With r2SCAN+U + spin-orbit coupling, we obtain for free carriers (electrons) in SrNiTeO6 (No. 149) a 900 K Seebeck coefficient when doped to 1e+18 carriers per cubic centimeter of -814 μV/K, a 900 K Seebeck coefficient when doped to 1e+19 carriers per cubic centimeter of -615 μV/K, a 900 K Seebeck coefficient when doped to 1e+20 carriers per cubic centimeter of -417 μV/K and a 900 K Seebeck coefficient when doped to 1e+21 carriers per cubic centimeter of -220 μV/K.

Calculations on the Co-Pt compound Co3Pt (No. 25) with r2SCAN + spin-orbit coupling yield a κ (magnetic hardness) of 1.08, a theoretical (BH)_max of 427 kJ/m³ and a spin-only saturation magnetization μ₀M_s of 1.46 T. In the lab, Co3Pt (hexagonal, P63/mmc) shows a saturation magnetisation of 1.382 T.

Calculations on half-Heusler HoPtSb with r2SCAN + spin-orbit coupling (remark: The undoped crystal's own electrons and holes change the coefficient by 10 μV/K or more up to 10¹⁹ per cm³ at 600 K and up to 10¹⁹ at 900 K, and the second set's often at heavier doping and lower temperature too. Those values hang on the gap, and on giving electrons and holes the same relaxation time. In the DFT code and without spin-orbit coupling, HSE06 gives these bands a gap of 0.74 eV) yield an undoped electrical conductivity over relaxation time at 300 K of 0.033 ×10¹⁸ per Ω m s, an undoped electrical conductivity over relaxation time at 600 K of 0.30 ×10¹⁸ per Ω m s and an undoped electrical conductivity over relaxation time at 900 K of 1.1 ×10¹⁸ per Ω m s.

With r2SCAN, we obtain for the La-Ru-Pd compound La5Ru2Pd (No. 140) a 400–700 nm absorption cross section per volume of a sphere in water in the small-particle limit of 14 μm²/μm³ and a 700–1350 nm absorption cross section per volume of a sphere in water in the small-particle limit of 4.3 μm²/μm³.

With r2SCAN+rVV10, we obtain for silver uranium bromide (AgUBr6) (No. 162) a ΔEf of -1.2 eV atom⁻¹.

With r2SCAN+U, we obtain for silver nickel iron fluoride (Ag2NiFeF7) (No. 74) a calculated smallest valence-to-conduction band separation at the same k-point of 1.27 eV.

With r2SCAN, we obtain for SrZnIn6 (P4/mmm) an average volume per atom of 27 Å³ per atom.

With r2SCAN, we obtain for Y3ScIn2 (Cmmm) a mean net atomic charge of Y from Bader analysis of 1.24 e, a mean net atomic charge of Sc from Bader analysis of 0.50 e and a mean net atomic charge of In from Bader analysis of -2.10 e.

With r2SCAN+U, we obtain for Ni13Al4Sb2Si2O28 (No. 12) an average volume per atom of 11 Å³ per atom.

With r2SCAN, we obtain for SrCaSn2Te3S (No. 6) a ΔEf of -1.1 eV atom⁻¹.

Calculations on Al5C3N (P63mc) with r2SCAN yield a calculated bandgap energy of 1.1 eV. Experiment gives Al5C3N (alloy, P63/mmc) a band gap of 2.2 eV.

With r2SCAN, we obtain for strontium zinc tin oxide (Sr2ZnSnO5) (No. 36) a ΔEf of -2.4 eV atom⁻¹.

Calculations on apatite Ca5(PO4)3F with r2SCAN shifted to the HSE06 gap yield a static refractive index n(0) of 1.65, a high-frequency dielectric constant of 2.72, an index of refraction at 589 nm of 1.66, an optical anisotropy Δn in the long-wavelength limit of 0.004, a birefringence at 589 nm of 0.004 and an Abbe number (νd) of 75. Experimentally, Ca5(PO4)3F (P63/m) has a refractive index of 1.64 (apatite, at 589 nm, mean of highest and lowest indices), an electronic permittivity of 2.66 (apatite, in the basal plane) and a size of the birefringence of 0.003 (apatite, at 589 nm).

With r2SCAN, we obtain for the Ca-Pd compound Ca7Pd3 (No. 186) an unscreened intraband plasma energy of 2.45 eV, a lowest bare plasma energy over all polarisations of 2.09 eV, a lowest plasmon energy of 5.38 eV, a plasmonic quality factor −ε1/ε2 at 633 nm of 1.2, a solar absorptance αs (opaque) of 35 % and a daylight transmission at 10 nm thickness of 52 %.

With r2SCAN + spin-orbit coupling, we obtain for p-type transport in calcium tin selenide (Ca4SnSe5) (No. 12) a 600 K Seebeck coefficient when doped to 1e+18 carriers per cubic centimeter of 695 μV/K, a 600 K Seebeck coefficient when doped to 1e+19 carriers per cubic centimeter of 496 μV/K, a 600 K Seebeck coefficient when doped to 1e+20 carriers per cubic centimeter of 300 μV/K and a 600 K Seebeck coefficient when doped to 1e+21 carriers per cubic centimeter of 116 μV/K.

Calculations on K3(HF)2(HSO4)(SO4) (C2) with r2SCAN yield an ε(0) of 6.

Calculations on scandium rhodium copper germanide (Sc3RhCu2Ge3) (No. 38) with AM05 yield a D(E) averaged from about 0.2 eV below to about 0.2 eV above EF of 0.550 states/eV per atom.

With r2SCAN, we obtain for the Ti-V-Fe compound Ti5VFe4 (No. 123) a maximum integrated spin magnetization within an atomic sphere of 1.81 μ_B.

With PET-OMat-S (machine-learned potential), we obtain for MgAl2Te4 (I-4) (remark: without LO-TO splitting) a highest phonon wavenumber at q = 0 (without LO–TO splitting) of 319 cm-1.

With r2SCAN, we obtain for strontium copper gallium germanide (Sr2Cu4GaGe3) (No. 115) a plasma frequency of 5.40 eV, an RMS Fermi velocity of 7.18 ×10⁵ m/s, a ρλ of 12.5 ×10⁻¹⁶ Ω m², a min. plasma freq. of 4.57 eV, an ωp,max of 5.77 eV and a ρλ product along the best axis of 10.9 ×10⁻¹⁶ Ω m².

Calculations on yttrium hafnium indium nitride (Y2HfInN) (No. 123) with r2SCAN yield a plasma frequency of 3.33 eV, an RMS Fermi velocity of 4.16 ×10⁵ m/s, a ρλ of 19.5 ×10⁻¹⁶ Ω m², a min. plasma freq. of 3.13 eV, an ωp,max of 3.43 eV and a ρλ product along the best axis of 19.0 ×10⁻¹⁶ Ω m².

With r2SCAN, we obtain for CrIr4CuGa2 (P4/mmm) a ΔEf of -0.3 eV atom⁻¹.

With HSE06, we obtain for the (101) surface of AgCoPtO4 (Imma) (ending in half a plane of Co over Ag, from the bulk band edges) a surface electron affinity of 2.7 eV.

With r2SCAN, we obtain for Ba2Pd6SiAs (No. 166) a C33 of 130.4 GPa, a C44 of 21.44 GPa, a Poisson's ratio (Voigt–Reuss–Hill average) of 0.376, a longitudinal sound velocity vl (polycrystalline) of 4.028 km/s, a transverse acoustic velocity vT in polycrystalline form of 1.797 km/s and a Debye temperature ΘD from the average sound velocity of 217.6 K.